Simulation summary

With r²SCAN+U+rVV10, we obtain for kambaldaite (NaNi₄(CO₃)₃(OH)₃·3H₂O) a B_0 of 70 GPa.
With r2SCAN meta-GGA, we obtain for a V_Ti⁰ center (site 5 of 5) in trigonal Ti₅NbCN₅ in P3m1, No. 156 (supercell size: 48 atoms) an average outward movement of the atoms coordinating the defect site of 0.072 angstrom and a max. displacement of host atoms of 0.144 angstrom.
Calculations on Sc2SO6 in P212121 with r2SCAN meta-GGA yield a κ_L along a at 300 K (BTE, r2SCAN) of 5.51 W/m·K, a component of the lattice thermal conductivity tensor along b at 300 K (DFT-r2SCAN, BTE) of 4.95 W/m·K, a lattice contribution to the c-axis thermal conductivity at 300 K from Boltzmann transport theory at the r2SCAN level of 5.38 W/m·K, a phonon MFP at 50% of cumulative κ_L at 300 K from the Boltzmann transport equation with r2SCAN of 30.0 nm, a mean κ_lat at 300 K with no phonon–isotope scattering (r2SCAN phonon BTE) of 5.29 W/m·K and a Γ_4ph/Γ_total of heat-carrying phonons at 300 K (r2SCAN, BTE) of 3.1 %.
Calculations on monoclinic LiCd₂InS₄ in Cm, No. 8 with PBEsol, with HSE06's band energies yield a percentage of n-type resistivity due to acoustic-phonon scattering, rounded to the nearest 5% of 5 %, a momentum relaxation time τ_m of electrons of 31 fs, a best-axis electron mobility from a full-matrix-element calculation of 230 cm²/Vs, an absolute value of the Seebeck coefficient S at n = 10¹⁸ cm⁻³ (n-type, same model) of 270 μV K⁻¹, a HSE06 electron DOS effective mass of 0.24 m0 and a μ(m*_DOS/m_0)^(3/2) for electrons of 25 cm²/Vs.
Calculations on monoclinic Rb₂TlInBr₄ in P2/m, No. 10 with r2SCAN meta-GGA yield a wavenumber of the lowest-lying optical phonon at the Brillouin zone centre (negative if imaginary) of 16.99 cm⁻¹, a mean high-frequency relative permittivity of 3.308 and a polarization-averaged long-wavelength refractive index of 1.819.
Calculations on orthorhombic KSr₂PuO₅ in Immm, No. 71 with r²SCAN+U yield a distance to the convex hull of 43 meV/atom and a density of 5.64 g/cm^3.
With rVV10, we obtain for Ge3SSe5 in P3m1 a formation energy per atom of -0.11 eV/atom.
With HSE06 hybrid DFT, we obtain for fresnoite-type Na₂VO(P₂O₇) a high-frequency dielectric constant of 2.53, an index of refraction of 1.59, a birefringence Δn of 0.060, a normal-incidence reflectivity from ε_∞ of 0.052 and an electronic polarisability of 13.4 Å³ per formula unit.
Calculations on a Cu_In center in orthorhombic CuInHfS₄ in Imma, No. 74 (at the chemical potential limit most favorable to the defect) with r²SCAN with HSE06 band edges yield a defect formation enthalpy with the Fermi energy at midgap of 0.75 eV.
Calculations on tetragonal AuAlSe₂ in P4₂/m, No. 84 with r²SCAN+rVV10 yield an rms atomic displacement of gold per Cartesian direction at 0 K of 0.044 angstrom, an rms atomic displacement of aluminum per Cartesian direction at 0 K of 0.058 angstrom and an rms atomic displacement of selenium per Cartesian direction at 0 K of 0.048 angstrom.
With PET-OMat-S (machine-learned potential), we obtain for AgGaS2 in P3m1 (-3% uniaxial strain along [11-20]) a volume of 20.2 Å^3/atom. When unstrained AgGaS2 (I-42d) is measured, the volume is 21.30 Å³/atom (diffraction).
With r2SCAN meta-GGA, we obtain for hexagonal FePt₃ in P6₃/mmc, No. 194 an elastic constant C11 of 355 GPa, an elastic constant C12 of 180 GPa, an elastic constant C13 of 185 GPa, an elastic constant C33 of 387 GPa and an elastic constant C44 of 53.8 GPa.